We ran PBEsol on Au2SnSb [R-3m] (-1.5% biaxial strain in the (11-20) plane) and found that its theoretical energy band gap is 0.00 eV.

When CuAgZnSiSTe3 [P1] is calculated with HISS, the theoretical energy band gap is 1.53 eV.

When bromellite (beryllia) is calculated with evGW0@r2SCAN, the theoretical energy band gap is 11.21 eV. Measurements on it find a band gap of 10.6 eV.

We ran HSE06 on Sb2GaP3 [R3] and found that its theoretical energy band gap is 0.00 eV.

When Ga2CrVO6 [R3] is calculated with HSE06, the theoretical energy band gap is 3.11 eV.

When AlSb [F-43m] is calculated with HSE06, the theoretical energy band gap is 1.79 eV. Experimentally, it has a band gap of 1.6 eV (sphalerite, 298 K).

When Cs2K2ZnBi2 [R-3m] is calculated with DSH, the theoretical energy band gap is 1.42 eV.

When chalcopyrite zinc tin diarsenide [I-42d] is calculated with HSE06+D3, the theoretical energy band gap is 0.91 eV. Measurements on it find a band gap of 0.7 eV.

When Y2PoSe2 [Immm] is calculated with HSE06, the theoretical energy band gap is 1.98 eV.

When Rb2Ba3Cu2Sb2S10 [C2/m] is calculated with HSE06, the theoretical energy band gap is 2.32 eV.

When BaSrZr2O6 [Amm2] is calculated with revTPSS, the theoretical energy band gap is 3.40 eV.

When Sc4BiP3 [P63/mmc] is calculated with HSE06, the theoretical energy band gap is 0.00 eV.

We ran r2SCAN on AsOF [Cc] (at 8 GPa) and found that its theoretical energy band gap is 4.42 eV.

We ran r2SCAN on Sc3MgZn [Cmcm] and found that its theoretical energy band gap is 0.00 eV.

When Ag2HgPbS2Te2 [C2] is calculated with PBEsol, the theoretical energy band gap is 0.00 eV.

When CH2ClF (R-31) [P2_1] is calculated with HSE06, the theoretical energy band gap is 7.70 eV.

We ran PBEsol+DMFT on PdNi2Ga [P4/mmm] (+1.6% biaxial strain in the (110) plane, other dimensions held) and found that its theoretical energy band gap is 0.00 eV.

When Cd3ZnSTe3 [Amm2] is calculated with vdW-DF-cx (remark: doubtful: the gap is so narrow that the bands may be crossed or inverted), the theoretical energy band gap is 0.03 eV.

We ran r2SCAN on Sc2Ir3PdSi4 [P-4m2] and found that its theoretical energy band gap is 0.00 eV.

When PtGeSe [Pca2_1] is calculated with HSE06, the theoretical energy band gap is 0.86 eV.

We ran HSE06 on ordered Ga0.25Al0.75N [R3m] (at 4 GPa) and found that its theoretical energy band gap is 4.19 eV. As measured, Ga0.25Al0.75N (alloy, P63mc) has a band gap of 5.2 eV (film, doped, 295 K, photoluminescence).

We ran HSE06 on La2Cu2AlInGa4 [Pmm2] and found that its theoretical energy band gap is 0.00 eV.

We ran HSE06 on Hf3SnO8 [P2] and found that its theoretical energy band gap is 5.52 eV.

We ran HSE06 on the (10-10) surface of InNiF6 [R-3] (5.8 Å film) (remark: doubtful: the cells may be in different spin or electronic states, so their differences needn't come from the stated change) and found that its theoretical energy band gap is 2.72 eV.